Formula, Symmetry, Case, Functional, Remark, Result, experiment
CsPN2, No. 227, -, AFQMC, -, cohesive energy 3.986 eV atom⁻¹, -
Y5Zr3N8, R-3m, -, "r2SCAN, with independent particles", -, imaginary refractive index k of the film at 193 nm 1.27; index of refraction of the film at 193 nm 2.62; thickness for OD 3 at 193 nm 81 nm, -
ordered ScMg0.5Zn0.5, No. 123, -, DFT (r2SCAN), -, elastic stiffness constant C11 95.9 GPa; elastic stiffness constant C12 41.1 GPa; elastic stiffness constant C13 55.3 GPa; elastic stiffness constant C33 66.0 GPa; elastic stiffness constant C44 67.5 GPa; elastic stiffness constant C66 45.5 GPa, -
Ba4SbPO, No. 107, -, r2SCAN+rVV10, -, B/G ratio 2.02; longitudinal wave speed cL 3.63 km/s; transverse sound velocity 1.99 km/s; vm 2.21 km/s; Debye temperature θD 204 K; minimum lattice contribution to the thermal conductivity 0.40 W/(m·K), -
InGa3AlSb5, No. 160, -, rev-vdW-DF2, doubtful: it includes the strain energy of another functional's geometry, enthalpy of formation -0.10 eV atom⁻¹, -
LiBaRu2O8, No. 12, -, DFT (r2SCAN), -, enthalpy of formation -1.46 eV atom⁻¹, -
Rh3Ir, No. 221, +1.5% [001] uniaxial strain, DFT (PBEsol), -, minimum optical phonon frequency ω_min at the Γ point (imaginary modes negative) 153.7 cm-1, -
Ba2ZnSb2, No. 72, -, r2SCAN+rVV10 shifted to the HSE06 gap, -, na(589 nm) 3.93; nb(589 nm) 3.98; refractive index along the c axis at 589 nm 3.62, -
GeO2, No. 9, -, DFT (r2SCAN), -, refractive index with the optical electric field at polar angle 6° from the z-axis and azimuthal angle 0° from the x-axis 1.613; nb 1.614; refractive index with the optical electric field at polar angle 84° from the z-axis and azimuthal angle 180° from the x-axis 1.621, "GeO2 (P3221): refractive index = 1.695 (single crystal, at 589 nm, in the basal plane, polarizing microscope)"
YCuO3, No. 57, at 600 kelvin, DFT (r2SCAN), -, frequency at which the normalised accumulated lattice thermal conductivity reaches 50% 72 cm-1; frequency at which the normalised accumulated lattice thermal conductivity reaches 90% 219 cm-1, -
Ca3V2O6, R-3c, -, DFT (PBEsol), doubtful, enthalpy of formation -2.76 eV atom⁻¹, -
In2SiTe, No. 122, negative charge carriers (e⁻), r2SCAN + SOC, "The undoped crystal's own electrons and holes change the coefficient by 10 μV/K or more up to 10¹⁸ per cm³ at 900 K, and the second set's often at heavier doping and lower temperature too. Those values hang on the gap, and on giving electrons and holes the same relaxation time. r2SCAN usually makes a gap too narrow. HSE06 gives these bands a gap of 0.98 eV", 600 K Seebeck coefficient when doped to 1e+18 carriers per cubic centimeter -279 uV/K; 600 K Seebeck coefficient when doped to 1e+19 carriers per cubic centimeter -168 uV/K; 600 K Seebeck coefficient when doped to 1e+20 carriers per cubic centimeter -147 uV/K, -
Sc3Hf3MnSb2, No. 189, -, DFT (r2SCAN), -, Hf–Mn nearest-neighbor distance 2.64 angstrom; Hf–Sb nearest-neighbor distance 3.01 angstrom; Sc–Mn nearest-neighbor distance 3.02 angstrom, -
WMnFe4, No. 216, -, DFT (r2SCAN), -, interband imaginary permittivity ε″ at 3 eV 21; interband imaginary permittivity ε″ at 5 eV 10, -
OsTe2Cl12, No. 2, -, r2SCAN+rVV10, -, effective electron mass along a direction 14° from [010] 9.2 m_e; electron effective mass at 24° from [11−1] 22 m_e, -
K2BiHCl6, No. 1, -, r2SCAN+rVV10, -, centroid of the occupied H 1s PDOS (E_VBM = 0) -5.45 eV; Cl 3p electron count per atom (filled states) 5.5; centroid of the occupied Cl 3p PDOS (E_VBM = 0) -1.44 eV, -